SnCuIrSc (space group F-43m) by r²SCAN → volume 17 Å3/atom
Sb3AsTe6 (space group R3m) by r²SCAN → volume 33 Å3/atom
LiTlHgF4 (space group P21/m) by r²SCAN+rVV10 → volume 15 Å3/atom
Rb3ScAs2O8 (space group P-3m1) by r²SCAN → volume 16 Å3/atom
HfGeSe (space group P4/nmm) by LDA → volume 18 Å3/atom; vs lab value: volume 18.61 Å³/atom (diffraction)
pyrite-type MgSe2 (space group Pa-3) by r²SCAN+rVV10 → volume 22 Å3/atom
nickel monosilicide (NiSi) (space group Pmmn) by GGA-PBEsol → volume 11 Å3/atom; vs lab value: NiSi (Pnma): volume 12.15 Å³/atom (diffraction)
TiSnBa2O6 (space group P4/mmm), initial symmetry Pmm2 by MACE-MPA-0 (machine-learned potential) → volume 14 Å3/atom
ZnDyCsTe3 (space group Cmcm) by HSE06 → volume 37 Å3/atom; vs lab value: volume 35.46 Å³/atom (153 K, diffraction)
Bi2LuLiK2 (space group Ibam) by r²SCAN+rVV10 → volume 35 Å3/atom
Bi3Zn4Ba2P (space group C222), under biaxial strain of +1.5% in the (001) plane by GGA-PBEsol → volume 26 Å3/atom
WSSe (space group P-3m1) by r²SCAN+D3(BJ) → volume 19 Å3/atom